Computed values

[PBEsol+DMFT] MoCr3ZrHf (No. 160): Sommerfeld coefficient γ = 10.122 mJ/(mol K²)
[PBEsol+DMFT] Hf2VS2Se4 (P-3m1), -1.6% uniaxial strain along [0001]: Sommerfeld coefficient γ = 31.707 mJ/(mol K²)
[PBEsol+DMFT] IrRuO4 (No. 31), +2.4% biaxial strain in the (001) plane: Sommerfeld coefficient γ = 11.952 mJ/(mol K²)
[PBEsol+DMFT] Ta5Mo3 (Im-3m): Sommerfeld coefficient γ = 20.400 mJ/(mol K²)
[PBEsol+DMFT] AlMnSi (No. 129): Sommerfeld coefficient γ = 39.81 mJ/(mol K²)
[PBEsol+DMFT] ZnNiIrSr, (11-20) thin film, about 8 Å thick, with Pt for the outermost Ir: Sommerfeld coefficient γ = 9.172 mJ/(mol K²)
[PBEsol+DMFT] NbZrP (No. 139): Sommerfeld coefficient γ = 3.558 mJ/(mol K²)
[PBEsol+DMFT] Hf2MoSi2 (P4/mbm): Sommerfeld coefficient γ = 3.480 mJ/(mol K²)
[PBEsol+DMFT] Ni6PdGe4 (No. 156): Sommerfeld coefficient γ = 23.05 mJ/(mol K²)
[PBEsol+DMFT] Fe2LaPN (No. 63), (100) face, 7.5 Å film: Sommerfeld coefficient γ = 24.160 mJ/(mol K²)
[PBEsol+DMFT] InFe2Ti (No. 225): Sommerfeld coefficient γ = 26.408 mJ/(mol K²)
[PBEsol+DMFT] RhTiP (No. 189): Sommerfeld coefficient γ = 3.378 mJ/(mol K²)
[PBEsol+DMFT] Pd2PtMg (No. 123): Sommerfeld coefficient γ = 7.312 mJ/(mol K²)
[PBEsol+DMFT] Al3Co3WTa (No. 25): Sommerfeld coefficient γ = 23.112 mJ/(mol K²)
[PBEsol+DMFT] SnNiAuAg (No. 156): Sommerfeld coefficient γ = 4.216 mJ/(mol K²)
[PBEsol+DMFT] IrRu7 (No. 139), on the lattice of Fe7Ir: Sommerfeld coefficient γ = 29.880 mJ/(mol K²)
[PBEsol+DMFT] Cr3W2V (No. 123), (101) face, 11.2 Å film: Sommerfeld coefficient γ = 13.026 mJ/(mol K²)
[PBEsol+DMFT] GdNi4Ge (Cmmm): Sommerfeld coefficient γ = 12.708 mJ/(mol K²)
[PBEsol+DMFT] TiNb (Pm-3m): Sommerfeld coefficient γ = 10.742 mJ/(mol K²) [lab value: Ti0.5Nb0.5 (alloy, Im-3m): Sommerfeld coefficient 10.76 mJ/(mol K²) (low-temperature specific heat)]
[PBEsol+DMFT] Ti2Ca2O5 (No. 123): Sommerfeld coefficient γ = 8.955 mJ/(mol K²)
[PBEsol+DMFT] Pt4Ni (I4/m), (110) surface, 4.3 Å film: Sommerfeld coefficient γ = 44.955 mJ/(mol K²)
[PBEsol+DMFT] ScNbGa (P4/nmm): Sommerfeld coefficient γ = 4.041 mJ/(mol K²)
[PBEsol+DMFT] ordered TaMo0.5W2.5 (No. 115): Sommerfeld coefficient γ = 3.680 mJ/(mol K²)
[PBEsol+DMFT] Cu3BaO4 (No. 65), +2.25% uniaxial strain along [001], other dimensions held: Sommerfeld coefficient γ = 22.032 mJ/(mol K²)
[PBEsol+DMFT] PbTi4Sb (No. 187): Sommerfeld coefficient γ = 28.458 mJ/(mol K²)
[PBEsol+DMFT] Cu3MoS4 (No. 111): Sommerfeld coefficient γ = 17.544 mJ/(mol K²)
[PBEsol+DMFT] Ni2Zn2Ge (P-3m1): Sommerfeld coefficient γ = 5.785 mJ/(mol K²)
[PBEsol+DMFT] Co5MoTi6 (No. 71): Sommerfeld coefficient γ = 47.29 mJ/(mol K²)
[PBEsol+DMFT] Ta2TiSiC4 (No. 156): Sommerfeld coefficient γ = 3.968 mJ/(mol K²)
[PBEsol+DMFT] Nb5Se4 (No. 87): Sommerfeld coefficient γ = 12.249 mJ/(mol K²) [lab value: Sommerfeld coefficient 18.09 mJ/(mol K²) (at a low temperature, by heat capacity, on a polycrystal)]
[PBEsol+DMFT] Cd2Ru (No. 123): Sommerfeld coefficient γ = 12.342 mJ/(mol K²)
[PBEsol+DMFT] Heusler AlCo2Ti: Sommerfeld coefficient γ = 18.824 mJ/(mol K²)